DFT results

Crystal; Space group; Case; Method; Remark; Result; experiment
Sn2Sr3As4; P21/c, No. 14; -; r2SCAN+rVV10 shifted to the HSE06 gap; -; "n(0) 3.15; high-frequency dielectric constant 9.91; real part of the complex refractive index at 589 nm 3.94; birefringence in the long-wavelength limit 0.154; birefringence at 589 nm 0.467; optical absorption edge at 1 μm⁻¹ (direct transitions only) 1.67 eV"; -
MgB16N16; R3m, No. 160; neutral V_N center; r2SCAN meta-GGA; -; total magnetic moment difference (cell with one vacancy minus perfect cell) 1 μ_B; -
CuCdAlTe3; Cm; -; r2SCAN meta-GGA; -; "wavenumber of the lowest-lying optical phonon at the Brillouin zone centre (negative if imaginary) 42.05 cm-1; κ_l,avg (300 K) 5.613 W m⁻¹ K⁻¹; κ_l,avg (300 K, no isotope scattering) 5.700 W m⁻¹ K⁻¹"; -
Gd4Ga2O9; P21/c; -; r2SCAN+U, at the ground state's structure; -; estimated energy separation from the Ce³⁺ 5d state to the conduction band minimum -0.25 eV; -
GaVCo2; Fm-3m, No. 225; -; B3LYP; -; volume per atom 12.2 Å3/atom; volume = 12.08 Å³/atom (diffraction)
skippenite (Bi2Se2Te); R-3m; -1.5% biaxial strain in the (0001) plane; GFN1-xTB (tight binding); -; wavenumber of the lowest-lying optical phonon at the Brillouin zone centre (negative if imaginary) 51.34 cm-1; -
Zr2CP; P63/mmc, No. 194; -; r2SCAN meta-GGA; -; "per-atom electron population of the occupied Zr(4d) states 2.9; per-atom electron population of the occupied C(2p) states 3.3; occupied C 2p band centre relative to E_F -2.97 eV; per-atom electron population of the occupied P(3p) states 3.8; occupied P 3p band centre relative to E_F -3.06 eV"; -
a-(HfO2)0.726(Al2O3)0.274; -; -; r2SCAN+rVV10; "a learned potential made the glass; this method failed its lab check; its conductivities tend to be low"; κ_AF(600 K) 1.08 W m⁻¹ K⁻¹; -
Ir3ZrGe2Si2; Pm, No. 6; -; MACE-MPA-0 (machine-learned potential); -; wavenumber of the lowest-lying optical phonon at the Brillouin zone centre (negative if imaginary) 56.02 cm-1; -
K3Ti8O17; Cm; -; r2SCAN+U; -; effective mass of electrons 3.20 mₑ; -
N4Te6; F-43m, No. 216; spin-restricted; r2SCAN+rVV10; -; formation energy 0.89 eV per atom; -
Ag6YLa5; Cmmm, No. 65; -; r2SCAN meta-GGA; -; "ħω_p 4.12 eV; v_F,rms 4.97 ×10⁵ m/s; resistivity–mean free path product (ρλ) 15.0 ×10⁻¹⁶ Ω m²; lowest plasma frequency ω_p 3.89 eV; Drude plasma energy (maximum over directions) 4.28 eV; ρλ product along the best axis 13.7 ×10⁻¹⁶ Ω m²"; -
AsTeSe2; P1, No. 1; holes; r2SCAN+SOC; The undoped crystal's own electrons and holes change the coefficient by 10 μV/K or more up to 10¹⁸ per cm³ at 900 K, and the second set's often at heavier doping and lower temperature too. Those values hang on the gap, and on giving electrons and holes the same relaxation time. r2SCAN usually makes a gap too narrow. HSE06 gives these bands a gap of 1.35 eV; "Seebeck coefficient at 900 K and a carrier concentration of 1e+18 cm⁻³ 375 μV K⁻¹; Seebeck coefficient at 900 K and a carrier concentration of 1e+19 cm⁻³ 468 μV K⁻¹; Seebeck coefficient at 900 K and a carrier concentration of 1e+20 cm⁻³ 278 μV K⁻¹; Seebeck coefficient at 900 K and a carrier concentration of 1e+21 cm⁻³ 104 μV K⁻¹"; -
TiCu2; I4/mmm; -; r2SCAN meta-GGA; -; density of states at the Fermi level 0.30 per eV per atom; -
IrScCa; P4/nmm, No. 129; -; r2SCAN meta-GGA; -; calculated E_gap with SO coupling 0.00 eV; -
FeTlS2; C2/m, No. 12; -; r2SCAN shifted to the HSE06 gap; -; "calculated absorption threshold measured from the band-gap energy 0.18 eV; optical absorption edge at 10 μm⁻¹ (direct transitions only) 2.69 eV; α at 589 nm (direct transitions only) 0.00 per μm; η_max of an ideal 0.5 μm thick solar cell (direct transitions only) 11.9 %"; -